First-principles data

Crystal, Space group, System, Method, Remark, Result, expt.
tetragonal cesium titanium gallium arsenide Cs2TiGa2As4, P42/mcm, -, r2SCAN+rVV10, -, shear modulus 23.8 GPa; Young's modulus 58 GPa, -
tetragonal ordered Rb0.5Na0.5Bi, P4/mmm, -, r2SCAN+rVV10, -, net magnetic moment 0.00 μB/atom, -
Ni2SbF6, P-31m, -, r2SCAN+rVV10, -, largest atomic moment 1.54 μB; magnetisation 0.29 T; size of the spin polarisation at Fermi level 100 %; lead of parallel spins over the best other order 53 meV per magnetic atom, -
orthorhombic Tb-Cu-Sn compound Tb3Cu4Sn4, Immm, -, r2SCAN, 4f moments left out, net magnetic moment 0.00 μB/atom, -
orthorhombic sodium gold arsenide Na2AuAs, Cmcm, -, r2SCAN, -, density 5.89 g/cm³; energy above competing phases -91 meV/atom; cohesive energy 2.70 eV/atom, -
NaB4F13, P1, -, r2SCAN, -, net magnetic moment 0.00 μB/atom, -
tetragonal thallium cadmium chloride Tl2CdCl4, I4/mmm, -, WC, doubtful, hole mass (harmonic mean over directions) 0.749 m_e, -
beta-Sn, I41/amd, +1.5% isotropic strain within the (001) plane, PBE, -, "Drude plasma energy (along c) 8.157 eV; resistivity times mean free path, ρλ (mean over directions) 8.483 10⁻¹⁶ Ω m²; resistivity times mean free path, ρλ (in the basal plane) 8.031 10⁻¹⁶ Ω m²; resistivity times mean free path, ρλ (along c) 9.561 10⁻¹⁶ Ω m²", -
tetragonal CeSF, P4/nmm, -, r2SCAN, -, elongation of the equilibrium shape 1; flatness of the equilibrium shape 1.21; mean surface energy of the equilibrium shape 0.70 J/m²; formation energy of a 5 nm particle -3.253 eV per atom, -
defect chalcopyrite ZnAl2Se4, -, -, PET-OMAD-S (machine-learned potential), -, shear modulus (Hill average) 26.74 GPa; Young's modulus (Hill average) 65.96 GPa; elastic constant C11 61.10 GPa; elastic constant C12 27.67 GPa; elastic constant C13 31.43 GPa; elastic constant C33 68.85 GPa, -
orthorhombic Ge, Cmcm, -, PBE, -, volume 25.8 Å³/atom, "Ge (Fd-3m): volume = 22.64 Å³/atom (298 K, diffraction)"
orthorhombic Zr-Fe-Ir compound Zr8FeIr3, C222, -, r2SCAN, -, net magnetic moment 0.00 μB/atom, -